Values from experiment

Q: What volume of the conventional unit cell has been measured for MnSb (NiAs type, P63/mmc, 4 atoms per cell, 298 K)?
A: 86 Å³.

Q: What volume of the conventional unit cell has been measured for CsLaS2O8 (P21/c, 48 atoms per cell, diffraction)?
A: 746 Å³.